## TiBe (Pm-3m), (110)-oriented surface
r2SCAN results
work function: 4.10 eV

## TaO (Pm-3m), (110)-oriented surface, slab thickness = 9.9 Å
r2SCAN-L results
work function: 3.56 eV

## La2Y3 (R-3m), (11-20) surface, 5.4 Å film
r2SCAN results
work function: 2.80 eV

## 1T'-WTe2 (P21/m), two-dimensional crystal, N = 3 layers
optB88-vdW results
work function: 4.55 eV
observed: WTe2 (Pmn21): work function 4.9 eV ((001) face, laser ARPES)

## Ca2InRhO6 (P21/c), (010) surface, ending in O over O
r2SCAN results
work function: 5.46 eV

## Ba4ZnGaN4 (C2/m), (101)-oriented surface
r2SCAN+rVV10 results
work function: 2.70 eV

## Zr6AgAu2 (Fmmm), (133)-oriented surface
r2SCAN results
work function: 3.89 eV

## InRu2O6 (P-3m1), (0001)-oriented surface, top layer In, then 3 O
r2SCAN results
work function: 5.60 eV

## SrAlGe (P-6m2), (0001) surface, ending in AlGe over Sr
r2SCAN results
work function: 4.57 eV

## Zn2InS4 (R-3m), (0001)-oriented surface
r2SCAN+rVV10 results
work function: 7.09 eV

## V2MnRu3 (P4/mmm), (101)-oriented surface, slab thickness = 5.7 Å
PBEsol results
remark: not the ground state; doubtful
work function: 4.22 eV

## LuNiGa4 (Cmcm), (100)-oriented surface, top layer LuNiGa4, then LuNiGa4
r2SCAN results
work function: 4.34 eV

## MnFeGe (Pmmn), (100)-oriented surface, top layer MnFeGe, then MnFeGe
r2SCAN results
work function: 4.00 eV

## TiNiP (Pnma), (013)-oriented surface, NSP calculation
r2SCAN results
work function: 4.05 eV

## Mn3Ga4 (C2/m), (11-2)-oriented surface
r2SCAN results
work function: 4.36 eV

## half-Heusler TiIrSb (F-43m), (111)-oriented surface, top layer Sb, then Ir
r2SCAN results
work function: 4.58 eV

## Gd5Ge3C (P63/mcm), (11-22)-oriented surface
r2SCAN results
work function: 3.38 eV

## Cr2GeC MAX phase, (0001)-oriented surface, top layer a half layer of Ge, then Cr
r2SCAN results
work function: 5.32 eV

## rock-salt ScSe, (100)-oriented surface, top layer ScSe, then ScSe
r2SCAN results
work function: 3.11 eV

## Ti3Al5 (C2/m), (100)-oriented surface
r2SCAN results
work function: 4.38 eV

## Ti5Co6Cu (Immm), (001)-oriented surface, slab thickness = 6.0 Å
r2SCAN results
work function: 4.59 eV

## Fe5CoGe6 (P2/m), (010)-oriented surface, top layer 4 Ge, then Fe5CoGe2
r2SCAN results
work function: 4.91 eV

## UReB4 (Cmmm), (010)-oriented surface, slab thickness = 4.6 Å
MS1 results
work function: 3.22 eV

## ThZn4 (I4/mmm), (112)-oriented surface, top layer Zn, then ThZn2
r2SCAN results
work function: 3.84 eV

## MgVRhIr (P4mm), (001)-oriented surface, top layer Ir, then V
r2SCAN results
work function: 4.92 eV

## Sr3Al2NbO9 (P-3m1), (0001) surface, ending in half a plane of Al over SrO3
r2SCAN results
work function: 4.55 eV

## Au2Al3 (P-3m1), (01-11)-oriented surface
r2SCAN+rVV10 results
work function: 4.41 eV

## RbK5Si6B18 (P-3m1), (0001)-oriented surface
r2SCAN results
work function: 1.89 eV

## cubic Laves phase EuRh2, (311)-oriented surface, top layer Rh, then Eu
r2SCAN results
work function: 3.63 eV

## CrRh3 (Pm-3m), (110) surface, ending in CrRh over 2 Rh
r2SCAN results
work function: 4.25 eV

## full-Heusler Co2MnAl, (331)-oriented surface
r2SCAN results
work function: 4.44 eV

## YIr6Ge3Si (P-6m2), (10-10)-oriented surface, top layer a half layer of Ir, then 2 Ge
r2SCAN results
work function: 4.68 eV